Task: estimate the N12 result for Ba2CrSbO6 (space group Fm-3m) (+1.5% biaxial strain in the (111) plane).
Answer: lowest zone-center optical phonon frequency (negative if imaginary) 73.22 cm^-1

Q: What does r²SCAN+rVV10 give for R-3m RbLuSe2(10-11)/Pna2_1 magnesium silicon nitride (100)?
A: The W_sep is 0.73 J m⁻², the minimum distance across the interface d_min is 2.12 angstrom and the interface dipole is -0.87 eV.

Q: What does r2SCAN give for double perovskite LiPr2OsO6 (calculated at 600 K)?
A: The 3rd-order/2nd-order force ratio in percent for thermal displacements with classical statistics is 22, the percentage share of four-phonon interactions in the scattering of heat-conducting phonons is 12 and the percentage contribution of tunneling to thermal conductivity is 26.

Task: estimate the r²SCAN+rVV10 result for BaCuPuSe3 (space group Cmcm).
Answer: formation energy per atom -1.72 eV per atom

Q: What does an estimate of Ce³⁺'s light (PBEsol ΔSCF and a learned potential's force constants) give for Na2Ba3Sr3Ca2B6N12 (space group P-1)?
A: The estimated Stokes shift for trivalent cerium is 0.37 eV and the estimated bandwidth of each component of the Ce³⁺ emission doublet at 300 K is 255 meV.

Task: estimate the the study of a defect in HSE06 (with r²SCAN's lattice and size correction) result for a Sb substitutional on Zr in monoclinic zirconia (space group P2_1/c).
Answer: depth of the defect donor level from the conduction band edge (HSE06 hybrid functional) 2.08 eV, acceptor transition level of the defect above the valence band maximum (HSE06) 3.17 eV and HSE06 energy separation between the deepest defect level and the nearest band edge 2.08 eV

Q: What does PBEsol give for Al2In2P3Sb (space group Pmm2) (remark: doubtful)?
A: The average ε_∞ is 10.93 and the direction-averaged n(0) is 3.306.

Q: What does HSE06 with spin-orbit coupling give for KBiS (space group P-3m1)?
A: The offset of the lowest direct bandgap above the fundamental bandgap (HSE06 hybrid functional with spin–orbit interaction) is 0.51 eV, the HSE06 energy gap without minus with spin-orbit interaction is -0.66 eV and the HSE06 gap w/o SOC is 0.00 eV.